Simulation summary

[r2SCAN+U] monoclinic Na₂NiSnO₄ [P2/c]: bulk modulus K = 116 GPa
[HSE06 hybrid DFT] SrMg30NiO32 [P4/mmm]: maximum absolute local magnetic moment on Ni (atomic-sphere integration) = 1.71 Bohr magnetons
[PET-OMat-S (machine-learned potential)] BaAg2GeSSe3 [P1]: wavenumber of the lowest-lying optical phonon at the Brillouin zone centre (negative if imaginary) = 34.99 cm-1
[r2SCAN meta-GGA] hexagonal KNbS₂ [P6₃/mmc], at 300 K: ω at 50% κph accumulation = 95 cm-1, ω at 90% κph accumulation = 161 cm-1
[r2SCAN meta-GGA] tetragonal CaRh₄In₆ [I4̄2m]: real part of the dielectric function at 633 nm = -4.7, imaginary relative permittivity (2nk) at 633 nm = 16
[r2SCAN+U] triclinic Sr₃PaV₂O₉ [P1]: mh at 3° to [100] = 1.2 m0, effective hole mass 3° away from the [011̄] direction = 9.4 m0, effective hole mass 21° away from the [011] direction = 14 m0
[r2SCAN shifted to the HSE06 gap] monoclinic Ca₂MgWO₆ [P2₁/c]: E_onset (direct absorption, α = 1/μm) = 5.00 eV, computed offset of the absorption onset above the band gap = 0.13 eV, E_onset (direct absorption, α = 10/μm) = 5.16 eV, linear absorption coefficient (direct transitions, 589 nm) = 0.00 per μm, ideal PCE at 0.5 μm absorber thickness (direct transitions only) = 0.0 %
[r2SCAN meta-GGA] YPt4In4 [P63/mmc]: Y 4d PDOS per atom integrated over occupied states = 2.0, occupied Y 4d band center relative to the Fermi level = -2.90 eV, Pt 5d PDOS per atom integrated over occupied states = 9.0, occupied Pt 5d band center relative to the Fermi level = -3.35 eV, In 5s PDOS per atom integrated over occupied states = 1.1, occupied In 5s band center relative to the Fermi level = -6.24 eV
[r2SCAN meta-GGA] CsCl-type GdZn: μ_0M_s = 1.96 T, degree of spin polarisation at the Fermi energy = 13 % [observed: net moment = 3.68 μB/atom (at 5 K, from magnetisation curves, on a polycrystal)]
[r2SCAN meta-GGA] La2NiAu3Al4 [P-4m2]: elastic stiffness constant C11 = 168 GPa, elastic stiffness constant C12 = 58.4 GPa, elastic stiffness constant C13 = 84.2 GPa, elastic stiffness constant C33 = 142 GPa, elastic stiffness constant C44 = 27.5 GPa, elastic stiffness constant C66 = 29.0 GPa
[r2SCAN meta-GGA] RhPtZn2 [P4/mmm]: calculated density = 13.04 g/cm³, energy relative to the most stable decomposition products = 18 meV per atom, cohesive energy Ec = 4.08 eV per atom, DOS at the Fermi level = 0.25 per eV per atom
[r2SCAN+rVV10] C28H20CoN8O12 [C2]: TCW = -0.23 K
[HSE06 hybrid DFT] Cs3TmAc2Se6 [C2/m] (remark: 4f levels left out): computed band gap = 3.00 eV
[HSE06 with spin–orbit coupling] rhombohedral Cd₅TeS₄ [R3m]: 300 K thermoelectric power (TEP) without doping = -183 μV/K, 600 K thermoelectric power (TEP) without doping = -121 μV/K, 900 K thermoelectric power (TEP) without doping = -107 μV/K
[r2SCAN meta-GGA] orthorhombic RbMoO₂F₃ [Imma]: electron DOS effective mass = 6.4 m0, effective density of states for electrons at T = 300 K = 4.1e+20 cm^-3, gap to the next-higher conduction band = 0.05 eV, hole effective mass mp* = 4.9 m0, hole density-of-states effective mass = 10 m0, 300 K effective density of valence-band states NV = 8e+20 cm^-3
[rev-vdW-DF2] trigonal Li₂H₆PtO₆ [P3̄], ultrathin sheet, 2 layers: cleaving energy = 0.71 J/m2